1. Y2NiCu3 (space group Pmm2, no. 25): r2SCAN (remark: metallic, and in good metals electrons carry most of the heat) B/G 4.82, longitudinal sound velocity 4.23 km s⁻¹, shear wave velocity 1.70 km s⁻¹, Debye sound velocity vD 1.93 km s⁻¹, TD 220 K, minimal lattice thermal conductivity (k_min) 0.62 W/mK
2. SrAuZn (space group Pnma): r2SCAN (remark: metallic, and in good metals electrons carry most of the heat) B/G 3.03, longitudinal sound velocity 2.80 km s⁻¹, shear wave velocity 1.34 km s⁻¹, Debye sound velocity vD 1.51 km s⁻¹, TD 156 K, minimal lattice thermal conductivity (k_min) 0.37 W/mK
3. Co5In6 (space group Immm, no. 71): r2SCAN (remark: metallic, and in good metals electrons carry most of the heat) B/G 1.67, longitudinal sound velocity 4.43 km s⁻¹, shear wave velocity 2.56 km s⁻¹, Debye sound velocity vD 2.84 km s⁻¹, TD 333 K, minimal lattice thermal conductivity (k_min) 0.82 W/mK
4. Cd3Te2Se (space group Cc, no. 9): r²SCAN+rVV10 B/G 3.32, longitudinal sound velocity 3.36 km s⁻¹, shear wave velocity 1.56 km s⁻¹, Debye sound velocity vD 1.75 km s⁻¹, TD 164 K, minimal lattice thermal conductivity (k_min) 0.35 W/mK
5. Au3Sn2Bi2 (space group C2/m, no. 12): r²SCAN+rVV10 (remark: metallic, and in good metals electrons carry most of the heat) B/G 3.64, longitudinal sound velocity 2.87 km s⁻¹, shear wave velocity 1.29 km s⁻¹, Debye sound velocity vD 1.45 km s⁻¹, TD 147 K, minimal lattice thermal conductivity (k_min) 0.35 W/mK
6. RuO2 (space group Pbcn, no. 60): r2SCAN B/G 2.54, longitudinal sound velocity 7.34 km s⁻¹, shear wave velocity 3.73 km s⁻¹, Debye sound velocity vD 4.18 km s⁻¹, TD 571 K, minimal lattice thermal conductivity (k_min) 1.7 W/mK [experiment: RuO2 (P42/mnm): Debye temperature 569 K (single crystal, calorimetric, T^3 term of specific heat)]
7. full-Heusler MnCo2As: r2SCAN (remark: metallic, and in good metals electrons carry most of the heat) B/G 2.45, longitudinal sound velocity 5.91 km s⁻¹, shear wave velocity 3.04 km s⁻¹, Debye sound velocity vD 3.40 km s⁻¹, TD 445 K, minimal lattice thermal conductivity (k_min) 1.3 W/mK
8. ordered Ti3In0.75Ga0.25 (space group P4/mmm, no. 123): r2SCAN (remark: metallic, and in good metals electrons carry most of the heat) B/G 2.66, longitudinal sound velocity 5.22 km s⁻¹, shear wave velocity 2.61 km s⁻¹, Debye sound velocity vD 2.93 km s⁻¹, TD 332 K, minimal lattice thermal conductivity (k_min) 0.84 W/mK
9. Ba2PdZn4Ga3 (space group P-4m2, no. 115): r2SCAN (remark: metallic, and in good metals electrons carry most of the heat) B/G 2.28, longitudinal sound velocity 3.65 km s⁻¹, shear wave velocity 1.92 km s⁻¹, Debye sound velocity vD 2.15 km s⁻¹, TD 230 K, minimal lattice thermal conductivity (k_min) 0.54 W/mK
10. EuH2 (space group Pnma, no. 62): r2SCAN B/G 1.47, longitudinal sound velocity 3.66 km s⁻¹, shear wave velocity 2.19 km s⁻¹, Debye sound velocity vD 2.42 km s⁻¹, TD 304 K, minimal lattice thermal conductivity (k_min) 0.79 W/mK
11. V4MoRu3 (space group Pmmm, no. 47): r2SCAN (remark: metallic, and in good metals electrons carry most of the heat) B/G 2.30, longitudinal sound velocity 6.60 km s⁻¹, shear wave velocity 3.46 km s⁻¹, Debye sound velocity vD 3.87 km s⁻¹, TD 483 K, minimal lattice thermal conductivity (k_min) 1.3 W/mK
12. C7H2Ag2O6 (space group C2/c, no. 15): r²SCAN+rVV10 B/G 2.98, longitudinal sound velocity 4.14 km s⁻¹, shear wave velocity 1.99 km s⁻¹, Debye sound velocity vD 2.24 km s⁻¹, TD 305 K, minimal lattice thermal conductivity (k_min) 0.95 W/mK
13. C12H8N2NaO8P (space group P-1): r²SCAN+rVV10 B/G 2.19, longitudinal sound velocity 4.23 km s⁻¹, shear wave velocity 2.26 km s⁻¹, Debye sound velocity vD 2.52 km s⁻¹, TD 347 K, minimal lattice thermal conductivity (k_min) 1.0 W/mK
14. Y2IrGa2 (space group C2/m, no. 12): r2SCAN (remark: metallic, and in good metals electrons carry most of the heat) B/G 2.09, longitudinal sound velocity 4.37 km s⁻¹, shear wave velocity 2.36 km s⁻¹, Debye sound velocity vD 2.64 km s⁻¹, TD 284 K, minimal lattice thermal conductivity (k_min) 0.66 W/mK